compound; symmetry; case; theory; remark; result; lab value
amorphous SiN1.222 (density 2.8 g/cm³); -; -; r²SCAN+rVV10; a learned potential made the glass; "harmonic heat capacity (100 K) 0.159 J/(g K); harmonic heat capacity (150 K) 0.318 J/(g K); harmonic heat capacity (200 K) 0.469 J/(g K); harmonic heat capacity (250 K) 0.600 J/(g K); harmonic heat capacity (300 K) 0.709 J/(g K); harmonic heat capacity (400 K) 0.867 J/(g K)"; -
inverse perovskite Er3InN; -; -; r2SCAN; -; "mean Bader charge (Er) 1.40 e; mean Bader charge (In) -2.19 e; mean Bader charge (N) -2.02 e"; -
Re3B; #63; -; r2SCAN; -; volume 12.3 Å³/atom; volume = 12.21 Å³/atom (diffraction)
Y3Mg4Al2; #12; -; LDA; -; density of states within about 0.2 eV of the Fermi level 0.630 states/eV per atom; -
Ca3Ga2P4; #15; Ga self-interstitial; HSE06; further charges may be stable; "transition level above valence band (+3/+2) 0.42 eV; transition level below conduction band (+3/+2) 1.26 eV; transition level above valence band (+2/+1) 0.49 eV; transition level below conduction band (+2/+1) 1.19 eV; transition level above valence band (+1/-1) 1.45 eV; transition level below conduction band (+1/-1) 0.23 eV"; -
Ba2MnTeO6; #225; (110)-oriented surface, terminated by 2 O over Ba2MnTeO2; r²SCAN+U; -; surface energy 1.14 J/m2; -
BaIn6Sn; #123; -; r2SCAN; -; "electrons per atom (filled shells, Ba 5p) 6.0; band centre from the Fermi level (filled shells, Ba 5p) -14.66 eV; electrons per atom (filled shells, In 5s) 1.2; band centre from the Fermi level (filled shells, In 5s) -5.52 eV; electrons per atom (filled shells, In 5p) 2.1; band centre from the Fermi level (filled shells, In 5p) -3.09 eV"; -
BaAg2SnS4; #23; CB electrons; HSE06 + SOC; -; "Seebeck coefficient at 600 K (doping 1e+18 per cm³) -438 μV/K; Seebeck coefficient at 600 K (doping 1e+19 per cm³) -245 μV/K; Seebeck coefficient at 600 K (doping 1e+20 per cm³) -89 μV/K"; -
Cu2ZnGeTe4; #121; [001]–[100] shear strain: +2.25%; r2SCAN; -; "energy relative to the unstrained cell 1.545 meV/atom; shear stress 0.802 GPa"; -
SrZnAsI; #166; -; PET-OMat-S+D3(BJ) (machine-learned potential); without LO-TO splitting; highest zone-center phonon 204 cm-1; -
Ca2Ru2O7; #141; substitutional Zn impurity at the Ru site, 1/8 substitution; PBEsol+DMFT; -; "largest lasting moment of a d shell in the paramagnet 1.740 μB; largest instantaneous moment of a d shell 2.293 μB"; -
Be5Te3Se2; I-4m2; Li on Be's site, site 2a at 0 0 0; HSE06; -; "transition level above valence band (0/-1) 0.11 eV; transition level below conduction band (0/-1) 2.55 eV"; -
CaAg6Sn2; #123; -; r2SCAN; -; "field gradient Vzz (Ca) 0.59 ×10²¹ V/m²; field gradient's asymmetry (Ca) 0.00; quadrupole coupling size (Ca) 0.583 MHz; highest NQR line (Ca) 0.125 MHz; field gradient Vzz (Sn) 9.82 ×10²¹ V/m²; field gradient's asymmetry (Sn) 0.00"; -
AcGa(PO4)2; #147; -; r2SCAN; -; "energy above hull 17 meV/atom; cohesive energy 5.79 eV/atom; density 5.49 g/cm³; formation energy with spin-orbit coupling -2.803 eV/atom"; -
Ta3AlC2 MAX phase; -; -; LDA; -; bulk modulus 247 GPa; -
ZnSnBi2; #122; -; LDA; without LO-TO splitting; highest zone-center phonon 180 cm-1; -